Calculated properties

Sc2Se2S (C2/m, no. 12), Fe incorporated on the Sc sublattice (FeSc), at (x, y, z) = (0, 0.34, 0), Wyckoff 4g
functional: DFT-HSE06
transition level ε(0/-1) measured from the VBM: 0.69 eV
transition level ε(0/-1) measured down from the CBM: 0.84 eV

Ba2Cd(OH)6 (P21/c)
functional: DFT-r2SCAN
hole effective mass along the b axis: 4.1 mₑ
effective hole mass along a direction tilted 10° from the c axis: 4.5 mₑ
m* of holes at 10° from the normal to (100): 9.9 mₑ

SiAs4Se8 (F-43m, no. 216), native Se interstitial (Se_i)
functional: r2SCAN+rVV10 with HSE06 band edges
zero-phonon energy for hole capture at a centre of charge +1: 0.65 eV
reorganization energy for hole capture by the q = +1 defect: 0.37 eV
mean phonon energy of the q → q + 1 hole-capture transition with q = +1: 15 meV
HR factor S, lower limit (h⁺ capture, charge state +1): 24.2
ΔEb (classical, nonradiative hole capture, q = +1): 0.05 eV

Sn3S4 (C2/m, no. 12), for T = 300 K
functional: r2SCAN+rVV10
third- to second-order force ratio F3/F2 in percent at classical thermal displacements: 20
four-phonon share of heat-carrying phonon scattering in per cent: 18
coherence contribution to lattice thermal conductivity in percent: 14

C20H15FN2O2 (P-1)
functional: r2SCAN+rVV10
me* (15° from c*): 9.9 mₑ
electron mass 13° off the a-axis: 16 mₑ

Rb2ZnCl2F2 (I4/mmm, no. 139)
functional: r2SCAN shifted to the HSE06 gap
static refractive index n(0): 1.61
high-frequency dielectric constant: 2.58
optical constant n at 589 nm: 1.62
long-wavelength birefringence: 0.052
birefringence at 589 nm: 0.056
Abbe number Vd: 57

AuGeSe3 (P2_1/m, no. 11)
functional: r2SCAN+rVV10
density ρ: 6.61 g/cm^3
ΔE vs. competing phases: 16 meV atom⁻¹
cohesive energy: 3.40 eV/atom

NbMoRhPt (Pmmm, no. 47)
functional: DFT-r2SCAN
Nb 4d contribution to N(EF) in states per eV per Nb atom: 0.43
Mo 4d contribution to N(EF) in states per eV per Mo atom: 0.76
Rh 4d contribution to N(EF) in states per eV per Rh atom: 0.31
Pt 5d contribution to N(EF) in states per eV per Pt atom: 0.21

orthorhombic Ca2Sn (001)/tetragonal Ag2BaGeS4 (110) heterojunction, coincidence cell 2
functional: r2SCAN+rVV10 with HSE06 band edges
valence band lineup (Ca2Sn measured from Ag2BaGeS4): 1.09 eV
conduction band lineup (Ca2Sn measured from Ag2BaGeS4): -0.156 eV

YB12 (Fm-3m), dilute Co solute
functional: DFT-r2SCAN
remark: it replaces Y; with a chemical potential of -3.45 eV for the replaced atom
ΔH_sol (elemental solute reference): 2.50 eV

WO3 (Cmcm, no. 63), electrons
functional: HSE06 + spin-orbit coupling
Seebeck coefficient S at T = 900 K and doping concentration 1e+18 cm⁻³: -664 μV K⁻¹
Seebeck coefficient S at T = 900 K and doping concentration 1e+19 cm⁻³: -467 μV K⁻¹
Seebeck coefficient S at T = 900 K and doping concentration 1e+20 cm⁻³: -279 μV K⁻¹
Seebeck coefficient S at T = 900 K and doping concentration 1e+21 cm⁻³: -108 μV K⁻¹

FeOsO4 (I41md)
functional: r2SCAN+U
conduction-band density-of-states effective mass: 3.8 mₑ
Nc at room temperature: 1.8e+20 cm⁻³
energy offset of the next same-spin conduction band: 0.36 eV
mh: 1.2 mₑ
hole density-of-states effective mass: 1.3 mₑ
hole effective density of states (Nv) at room temperature: 3.7e+19 cm⁻³

MnCl6F2 (C2/m)
functional: DFT-HSE06
calculated energy gap for one spin direction: 3.25 eV

Rb2YPuO6 (Fm-3m)
functional: DFT-r2SCAN
electron effective mass m*: 13.00 mₑ

CoF3 (R-3c, no. 167)
functional: DFT-HSE06
calculated electronic band gap: 4.09 eV

Y4C7 (P2_1/c, no. 14), for T = 600 K
functional: DFT-r2SCAN
a-axis lattice thermal conductivity of a single 100 nm grain: 3.2 W/m-K
lattice thermal conductivity κL of an individual 100 nm crystallite along the b axis: 1.4 W/m-K
κL ∥ c (within one 100 nm grain): 1.7 W/m-K

TcNi2B2 (Imm2)
functional: DFT-r2SCAN
density ρ: 8.57 g/cm^3
cohesive energy: 5.81 eV/atom
N(EF): 0.703 per eV per atom

LiHfPtIn (F-43m, no. 216)
functional: DFT-HSE06
electron effective mass m*: 1.06 mₑ

Ag2CdSnS2Se2 (C2, no. 5), I incorporated on the Se sublattice (ISe), 1 out of 8
functional: DFT-r2SCAN
calculated max. energy gap near EF: 0.266 eV
calculated E_LUMO − E_HOMO: 0.000 eV

CaCoOS (P6_3mc, no. 186)
functional: DFT-r2SCAN
maximum integrated spin magnetization within an atomic sphere: 2.16 Bohr magnetons
altermagnetic stabilisation energy, min E_other − min EAM: -32 meV per magnetic atom
expt.: ordered moment = 2.72 μB (for Co, 8 K, neutron powder diffraction)

Eu2Fe4AsP3 (Amm2)
functional: DFT-PBEsol
bulk modulus: 107 GPa

La3Si (Cmcm, no. 63)
functional: DFT-r2SCAN
plasma energy: 1.55 eV
rms band velocity at the Fermi level: 2.14 ×10⁵ m/s
interconnect figure of merit ρλ: 46.7 ×10⁻¹⁶ Ω m²
smallest intraband plasma frequency: 1.17 eV
maximum plasma energy ħω_p: 1.89 eV
ρλ product along the best axis: 32.0 ×10⁻¹⁶ Ω m²

MoFeB2 (Amm2)
functional: DFT-r2SCAN
minimum B–B interatomic distance: 1.82 Å
distance between the nearest iron and boron atoms: 2.22 Å
distance between the nearest molybdenum and boron atoms: 2.27 Å

BaGeTeO6 (P312, no. 149), F incorporated on the O sublattice (FO), at the allowed chemical potentials that minimize its formation energy
functional: r2SCAN with HSE06 band edges
remark: further charges may be stable
formation energy with the Fermi level at midgap: 0.52 eV